{"compound": "ZnH4C4O4", "space_group": "C2/c", "method": "DFT (r2SCAN)", "shear modulus [GPa]": 7.8, "Young's modulus [GPa]": 19.9, "Poisson ratio": 0.28, "density [g/cm³]": 2.24, "hydrostatic bulk modulus [GPa]": 6.8, "universal anisotropy index": 20}
{"compound": "intermetallic Fe₂Ni", "space_group": "Cmcm", "method": "DFT (r2SCAN)", "shear modulus [GPa]": 66.1, "Young's modulus [GPa]": 177, "Poisson ratio": 0.34, "density [g/cm³]": 8.15, "hydrostatic bulk modulus [GPa]": 184, "universal anisotropy index": 2.8, "experimental value": "Fe2Ni (alloy, Fm-3m): bulk modulus = 101.6 GPa (298 K, adiabatic)"}
{"compound": "intermetallic YHfPt₆", "space_group": "P4/mmm", "method": "DFT (r2SCAN)", "shear modulus [GPa]": 91.9, "Young's modulus [GPa]": 241, "Poisson ratio": 0.31, "density [g/cm³]": 18, "hydrostatic bulk modulus [GPa]": 214, "universal anisotropy index": 0.36}
{"compound": "intermetallic MgTiPt₂", "space_group": "P4/mmm", "method": "DFT (r2SCAN)", "shear modulus [GPa]": 85, "Young's modulus [GPa]": 216}
{"compound": "YAgZnAl", "space_group": "F-43m", "method": "DFT (r2SCAN)", "shear modulus [GPa]": 31.2, "Young's modulus [GPa]": 83.6, "Poisson ratio": 0.34, "density [g/cm³]": 6.37, "hydrostatic bulk modulus [GPa]": 88.2, "universal anisotropy index": 0.31}
{"compound": "Mn2GeO6", "space_group": "P42/mnm", "method": "DFT (r2SCAN)", "shear modulus [GPa]": 134, "Young's modulus [GPa]": 343}
{"compound": "Li₂Ba₃V₂O₇Cl₄", "space_group": "C2/m", "method": "DFT (r2SCAN)", "shear modulus [GPa]": 22.7, "Young's modulus [GPa]": 59.2, "Poisson ratio": 0.30, "density [g/cm³]": 3.87, "hydrostatic bulk modulus [GPa]": 49.8, "universal anisotropy index": 0.67}
{"compound": "barium samarium indium selenide (Ba₂SmInSe₅)", "space_group": "Cmc2₁", "method": "r2SCAN+rVV10", "shear modulus [GPa]": 22.5, "Young's modulus [GPa]": 56.9, "Poisson ratio": 0.26, "density [g/cm³]": 5.73, "hydrostatic bulk modulus [GPa]": 39.1, "universal anisotropy index": 0.57}
{"compound": "intermetallic Eu₂IrGa₃", "space_group": "P6₃/mmc", "method": "DFT (r2SCAN)", "shear modulus [GPa]": 50.2, "Young's modulus [GPa]": 124, "Poisson ratio": 0.24, "density [g/cm³]": 9.85, "hydrostatic bulk modulus [GPa]": 77.1, "universal anisotropy index": 0.29}
{"compound": "cobalt manganese titanium sulfide (CoMn₂Ti₂S₈)", "space_group": "C2/m", "method": "DFT (r2SCAN)", "shear modulus [GPa]": 36.2, "Young's modulus [GPa]": 91.0, "Poisson ratio": 0.26, "density [g/cm³]": 3.79, "hydrostatic bulk modulus [GPa]": 61.3, "universal anisotropy index": 0.47}
{"compound": "calcium tin oxide (CaSnO₃)", "space_group": "C2/c", "method": "DFT (r2SCAN)", "shear modulus [GPa]": 78.8, "Young's modulus [GPa]": 204, "Poisson ratio": 0.30, "density [g/cm³]": 5.49, "hydrostatic bulk modulus [GPa]": 166, "universal anisotropy index": 0.19, "experimental value": "CaSnO3 (Pnma): shear modulus = 89.3 GPa (powder, ultrasonic interferometry), bulk modulus = 162.6 GPa (single crystal, single-crystal X-ray diffraction under pressure); CaSnO3 (perovskite type, Pnma): density = 5.572 g/cm³ (X-ray cell volume)"}
{"compound": "Ca2MgSn3Te6", "space_group": "C2/m", "method": "r2SCAN+rVV10", "shear modulus [GPa]": 25.2, "Young's modulus [GPa]": 63.5, "Poisson ratio": 0.26, "density [g/cm³]": 5.41, "hydrostatic bulk modulus [GPa]": 43.5, "universal anisotropy index": 1.4}
{"compound": "Ba₄Sm₂Cu₅SbO₁₄", "space_group": "P4/mbm", "method": "DFT (r2SCAN)", "shear modulus [GPa]": 56, "Young's modulus [GPa]": 146}
{"compound": "magnesium sulfide (MgS)", "space_group": "R3m", "method": "DFT (r2SCAN)", "shear modulus [GPa]": 21.2, "Young's modulus [GPa]": 56.8, "Poisson ratio": 0.34, "density [g/cm³]": 2.06, "hydrostatic bulk modulus [GPa]": 59.8, "universal anisotropy index": 0.40, "experimental value": "MgS (Fm-3m): density = 2.68 g/cm³ (pycnometry), bulk modulus = 78.9 GPa (powder, high-pressure equation of state)"}
{"compound": "VRhIr", "space_group": "Cmcm", "method": "DFT (r2SCAN)", "shear modulus [GPa]": 133, "Young's modulus [GPa]": 348, "Poisson ratio": 0.30, "density [g/cm³]": 14.1, "hydrostatic bulk modulus [GPa]": 295, "universal anisotropy index": 0.58}
{"compound": "Ge₂O₃", "space_group": "R3̄", "method": "r2SCAN+rVV10", "shear modulus [GPa]": 32.3, "Young's modulus [GPa]": 80.6, "Poisson ratio": 0.25, "density [g/cm³]": 4.86, "hydrostatic bulk modulus [GPa]": 28.6, "universal anisotropy index": 11}
{"compound": "Zr₂O(AsO₄)₂", "space_group": "C2/m", "method": "DFT (r2SCAN)", "shear modulus [GPa]": 40.8, "Young's modulus [GPa]": 104, "Poisson ratio": 0.27, "density [g/cm³]": 4.25, "hydrostatic bulk modulus [GPa]": 59.5, "universal anisotropy index": 2.7}
{"compound": "scandium molybdenum carbide (Sc₂Mo₂C₃)", "space_group": "C2/m", "method": "DFT (r2SCAN)", "shear modulus [GPa]": 118, "Young's modulus [GPa]": 286, "Poisson ratio": 0.22, "density [g/cm³]": 5.79, "hydrostatic bulk modulus [GPa]": 155, "universal anisotropy index": 0.56}
{"compound": "intermetallic Fe₅Ni₄", "space_group": "I4/mmm", "method": "DFT (r2SCAN)", "shear modulus [GPa]": 66, "Young's modulus [GPa]": 177}
{"compound": "lanthanum iridium oxide (La₆Ir₂O)", "space_group": "P2₁/c", "method": "DFT (r2SCAN)", "shear modulus [GPa]": 19.5, "Young's modulus [GPa]": 52.2, "Poisson ratio": 0.34, "density [g/cm³]": 8.21, "hydrostatic bulk modulus [GPa]": 53.0, "universal anisotropy index": 0.20}
{"compound": "NiV9O15", "space_group": "P-1", "method": "r2SCAN+U", "shear modulus [GPa]": 89.0, "Young's modulus [GPa]": 236, "Poisson ratio": 0.33, "density [g/cm³]": 5.00, "hydrostatic bulk modulus [GPa]": 225, "universal anisotropy index": 0.02}
{"compound": "silver chromium fluoride (Ag₂CrF₅)", "space_group": "Immm", "method": "r2SCAN+U", "shear modulus [GPa]": 22.7, "Young's modulus [GPa]": 61.4, "Poisson ratio": 0.35, "density [g/cm³]": 5.55, "hydrostatic bulk modulus [GPa]": 62.6, "universal anisotropy index": 2.5}
{"compound": "potassium beryllium telluride (K₂BeTe₂)", "space_group": "Ibam", "method": "r2SCAN+rVV10", "shear modulus [GPa]": 10.8, "Young's modulus [GPa]": 27.9, "Poisson ratio": 0.29, "density [g/cm³]": 3.52, "hydrostatic bulk modulus [GPa]": 22.4, "universal anisotropy index": 1.7}
{"compound": "InHf29N40", "space_group": "Cm", "method": "DFT (r2SCAN)", "shear modulus [GPa]": 122, "Young's modulus [GPa]": 305}